Computed values

a dielectric-dependent hybrid with spin–orbit coupling predicts that β-In0.25Ga1.75O3/β-Al1.5Ga0.5O3 on β-Al0.5Ga1.5O3(010) (remark: this method failed a lab check: barrier for holes) has a barrier height for holes going from the first layer to the second layer of 0.120 eV.
r2SCAN gives wurtz-stannite Cu$_2$MnSiS$_4$ an average on-site harmonic force constant for copper of 65 N/m, an average on-site harmonic force constant for manganese of 103 N/m, an average on-site harmonic force constant for silicon of 281 N/m and an average on-site harmonic force constant for sulfur of 170 N/m.
r²SCAN+rVV10 shifted to the HSE06 gap predicts that C15H12ClN3O5 [P21] has a n(589 nm) at 42° from the a axis of 1.81, an index of refraction along b at a wavelength of 589 nm of 2.19 and a n (λ = 589 nm, E at 37° to c) of 2.21.
Experiment gives Mn3Sn (P63/mmc) a C33 of 165.3 GPa (hexagonal kagome, antiferromagnetic, single crystal, 300 K, resonant ultrasound spectroscopy), a C44 of 52 GPa (hexagonal kagome, antiferromagnetic, single crystal, 300 K, resonant ultrasound spectroscopy) and a C66 of 50.8 GPa (hexagonal kagome, antiferromagnetic, single crystal, 300 K, resonant ultrasound spectroscopy). rVV10 gives Mn$_3$Sn [P6$_3$/mmc, hexagonal] a C$_{33}$ of 281 GPa, a C$_{44}$ of 34.9 GPa and a C$_{66}$ of 78.5 GPa.
r2SCAN predicts that ZrTaB$_3$ [Cmcm, orthorhombic] has a worst-axis ρ$_{0λ}$ of 25.4 ×10⁻¹⁶ Ω m².
r2SCAN gives ordered Mg$_{0.5}$Zn$_{0.5}$Ga$_7$ [Cmmm, orthorhombic] an interband imaginary permittivity ε″ at 0.5 eV of 264, an interband imaginary permittivity ε″ at 0.75 eV of 138, an interband imaginary permittivity ε″ at 1 eV of 108, an interband imaginary permittivity ε″ at 1.25 eV of 72, an interband imaginary permittivity ε″ at 1.5 eV of 41 and an interband imaginary permittivity ε″ at 2 eV of 17.
PBEsol predicts that Pt-site Ga (Ga$_\text{Pt}$) (site 4 of 4) in Pt$_9$CuSn$_2$ [P4/mmm, tetragonal] (substituted fraction x = 1/18) has a near-Fermi-level density of states (DOS, window half-width ≈ 0.4 eV) of 0.554 states/eV per atom.
r2SCAN predicts that CsO$_3$ [P2$_1$/c, monoclinic] has a vibrational Helmholtz free energy at 50 K of 52 meV atom⁻¹, a vibrational Helmholtz free energy at 100 K of 45 meV atom⁻¹, a vibrational Helmholtz free energy at 200 K of 20 meV atom⁻¹, a vibrational Helmholtz free energy at 298 K of -14 meV atom⁻¹, a vibrational Helmholtz free energy at 600 K of -156 meV atom⁻¹ and a vibrational Helmholtz free energy at 1000 K of -399 meV atom⁻¹.
r²SCAN+rVV10 predicts that Cs2TlCeSe4 [P2/m] has an atomic volume of 33.5 Å^3/atom.
r²SCAN+rVV10 gives a cubic TmMg (100)/tetragonal Zn$_3$P$_2$ (001) junction (remark: this method failed a lab check: work of separation) a W$_{sep}$ of 2.88 J m⁻².
r2SCAN gives Mo3Al4Ge2 [C2] a C$_{44}$ of 63.4 GPa, a C$_{55}$ of 76.5 GPa, a C$_{66}$ of 126 GPa, a C$_{15}$ of 2.3 GPa, a C$_{25}$ of -3.8 GPa and a C$_{35}$ of -15.9 GPa.
As measured, SnP2S6 (R3) has a band gap of 2.3 eV (layered rhombohedral R3, single crystal, UV-Vis-NIR transmission). r²SCAN0 predicts that SnP$_2$S$_6$ [R3, rhombohedral] (geometry optimized at the r²SCAN+rVV10 level) has a calculated band gap of 3.04 eV.
HSE06 predicts that YAgSSe [Cmm2, orthorhombic] (remark: doubtful: it includes the strain energy of another functional's geometry) has a total-energy difference E − E_P21 of 0.62 meV atom⁻¹.
r2SCAN predicts that Li$_2$CdSn [Fm-3m, cubic] has a volume-specific absorption cross-section σ$_{abs}$/V of a small sphere in H₂O (400–700 nm) of 8.9 μm²/μm³ and a volume-specific absorption cross-section σ$_{abs}$/V of a small sphere in H₂O (700–1350 nm) of 5.6 μm²/μm³.
r2SCAN predicts that La$_2$Ni$_{15}$Al$_2$ [R-3m, rhombohedral] has a mean Bader basin volume V$_{Bader}$ of La of 19.2 Å^3, a mean Bader basin volume V$_{Bader}$ of Ni of 13.0 Å^3 and a mean Bader basin volume V$_{Bader}$ of Al of 7.4 Å^3.
r2SCAN predicts that VNiSi [P2$_1$/m, monoclinic] has a minimum nickel–silicon bond distance d$_{min}$ of 2.25 Å and a minimum vanadium–silicon bond distance d$_{min}$ of 2.46 Å.
r²SCAN+rVV10 and r²SCAN predicts that defect chalcopyrite CdIn$_2$Te$_4$ (remark: signs depend on the cell's orientation) has a piezoelectric coefficient d$_{14}$ of 7.3 pC/N, a piezoelectric coefficient d$_{15}$ of 1.4 pC/N, a piezoelectric coefficient d$_{31}$ of 1.4 pC/N and a piezoelectric coefficient d$_{36}$ of 8.5 pC/N.
r2SCAN predicts that Co$_4$ZnGe$_6$ [I-42m, tetragonal] has an electric field gradient V$_{zz}$ at Co of -2.25 ×10²¹ V/m², an EFG asymmetry parameter η at the Co site of 0.60, an absolute value of the nuclear quadrupole coupling constant of cobalt of 22.9 MHz, a highest Co NQR frequency of 4.72 MHz, an electric field gradient V$_{zz}$ at Zn of 4.75 ×10²¹ V/m² and an EFG asymmetry parameter η at the Zn site of 0.00.
r²SCAN+D4 gives YCl$_3$ [P6$_3$/mmc, hexagonal] a net spin moment of 0.00 μB/atom.
PBEsol+SOC predicts that Co$_2$NiIn [P4/mmm, tetragonal] has a near-Fermi-level density of states (DOS, window half-width ≈ 0.2 eV) of 1.394 states/eV per atom, a maximum spin magnetic moment on a single atom of 1.499 μ_B and a highest atom-resolved orbital moment m$_L$ in absolute value of 0.100 μ_B.
r²SCAN+rVV10 predicts that 1L-CH/1L-PtO$_2$ (remark: unreliable, as it has next to no gap) has a binding energy E$_b$ of 15.7 meV Å⁻² and an interlayer distance of 2.32 Å.
HSE06 with spin–orbit coupling predicts that AgVTeO$_6$ [P-31c, trigonal] has an intrinsic charge-carrier density (n$_i$, 600 K) of 7.6e+15 cm⁻³ and an intrinsic charge-carrier density (n$_i$, 900 K) of 5.2e+17 cm⁻³.
HSE06 gives a (100)-oriented surface of yavapaiite-type BaGe(PO$_4$)$_2$ (top layer O, then O and P, from the bulk band edges) a CBM depth below vacuum of 3.53 eV.
r²SCAN with HSE06 band edges predicts that interstitial Bi in Bi2Te2O5(TeO3)2 [P21/c] (remark: further charges may be stable) has a charge-state transition level (+/−) referenced to the VBM of 2.30 eV and a charge-state transition level (+/−) under the CBM of 1.77 eV.
r2SCAN gives spinel MgAl$_2$S$_4$ an average on-site harmonic force constant for magnesium of 124 N/m, an average on-site harmonic force constant for aluminum of 137 N/m and an average on-site harmonic force constant for sulfur of 150 N/m.
r2SCAN gives Mg2Ag8Au [C2/m] a mean Bader basin volume V$_{Bader}$ of Mg of 6.3 Å^3, a mean Bader basin volume V$_{Bader}$ of Ag of 19.9 Å^3 and a mean Bader basin volume V$_{Bader}$ of Au of 20.2 Å^3.
PBEsol predicts that Sc$_4$Pt$_2$Ag [R-3m, rhombohedral] has an enthalpy of formation of -0.81 eV atom⁻¹.
r²SCAN+rVV10 gives SnGeSe2 [Pmc21] a conduction-band effective mass along c of 0.26 m_0, an electron effective mass m$_e$* along the b direction of 0.32 m_0 and an electron effective mass along [100] of 0.63 m_0.
r2SCAN predicts that LaPtGe$_3$ [P2/m, monoclinic] has an interband imaginary permittivity ε″ at 3 eV of 15 and an interband imaginary permittivity ε″ at 5 eV of 9.4.
r2SCAN gives Ca$_3$WN$_4$ [Pmn2$_1$, orthorhombic] a convex hull distance ΔE$_{hull}$ of 0.0 meV atom⁻¹, an energy of cohesion of 5.45 eV atom⁻¹, a D$_{calc}$ of 4.54 g/cm^3 and a formation energy E$_f$ calculated with spin–orbit coupling (SOC) of -1.272 eV atom⁻¹.
PBEsol+DMFT gives VTa$_2$Nb$_2$ [P-1, triclinic] a maximum dynamically screened moment of a d shell in the paramagnetic state of 0.496 μ_B, a largest instantaneous d-shell moment m$_{inst}$ of 1.955 μ_B and an effective mass enhancement of 1.188.
r2SCAN predicts that Sr2Ag4InSn3 [P-4m2] has an Ag 4d electron count per atom (filled states) of 9.8, a centre of gravity of the occupied Ag 4d states with respect to the Fermi energy of -5.09 eV, an In 5s electron count per atom (filled states) of 1.4, a centre of gravity of the occupied In 5s states with respect to the Fermi energy of -5.37 eV, an In 5p electron count per atom (filled states) of 2.4 and a centre of gravity of the occupied In 5p states with respect to the Fermi energy of -2.67 eV.